Within r2SCAN, Nb2NiIr [P4/mmm] is found to have a volume of 15.0 Å³/atom.

Within r2SCAN, monoclinic Ni4Zn3Ga2 [C2/m] is found to have a volume of 12.0 Å³/atom.

Within r2SCAN+U, Rb2MgV3F12 [C2/m] is found to have a volume of 15.4 Å³/atom.

Within r2SCAN+rVV10, hexagonal W2MoSe2S4 [P-6m2] is found to have a volume of 19.5 Å³/atom.

orthorhombic MgGeAs2 [Pna2_1] was studied in HSE06, where its volume equals 24.8 Å³/atom.

Within PBEsol, tetragonal WPd2Ag [P4/mmm] (ε_biax = +1.5% in the (001) plane) is found to have a volume of 15.4 Å³/atom.

Within r2SCAN+D3(BJ), rutile SnO2 [P4_2/mnm] is found to have a volume of 12.0 Å³/atom. Experimentally, it has a volume of 11.91 Å³/atom (diffraction).

Within r2SCAN, monoclinic Ca3Pt2Ga4 [C2/m] is found to have a volume of 21.4 Å³/atom.

rhombohedral K3Ag3Bi2 [R-3m] was studied in r2SCAN, where its volume equals 32.2 Å³/atom.

Within PBEsol, monoclinic FeCr2S4 [C2/m] is found to have a volume of 12.9 Å³/atom. Experiment gives FeCr2S4 (Fd-3m) a volume of 17.85 Å³/atom (diffraction).

Within r2SCAN, monoclinic KTh2V3O12 [C2/c] is found to have a volume of 14.6 Å³/atom.

triclinic Zn2CdHg2Se2Te3 [P1] (ordered, space group P1, 54% unlike pairs) was studied in Stillinger-Weber (force field), where its volume equals 29.2 Å³/atom.

Within r2SCAN+rVV10, CoVSe3 [Ama2] is found to have a volume of 22.1 Å³/atom.

Within optB88-vdW, cubic Ba3MgO [Pm-3m] (ε_biax = +2% in the (001) plane) is found to have a volume of 34.7 Å³/atom.

zeta-phase Ta4C3 was studied in r2SCAN, where its volume equals 12.3 Å³/atom.

monoclinic CsNp2Se6 [C2/m] was studied in r2SCAN+rVV10, where its volume equals 30.9 Å³/atom.

ZnSe was studied in r2SCAN, where its volume equals 22.7 Å³/atom. In experiments on it, the volume is 22.76 Å³/atom (diffraction).

Hf2TiSe5S [Cm] was studied in r2SCAN+D3(BJ), where its volume equals 23.8 Å³/atom.

VFeBi [P63/mmc] was studied in OFR2 (remark: doubtful), where its volume equals 15.6 Å³/atom.

Within r2SCAN, AlSiP [R3m] is found to have a volume of 20.5 Å³/atom.

Within HISS, tetragonal VPdNi2Ge2 [P4mm] (15 GPa) is found to have a volume of 12.2 Å³/atom.

Within r2SCAN+rVV10, monoclinic K2PbThS4 [P2/m] is found to have a volume of 28.1 Å³/atom.

rhombohedral LiSr3TaO6 [R-3c] was studied in r2SCAN, where its volume equals 14.1 Å³/atom.

Within r2SCAN, tetragonal LiTlPdF6 [P4_2nm] is found to have a volume of 13.4 Å³/atom.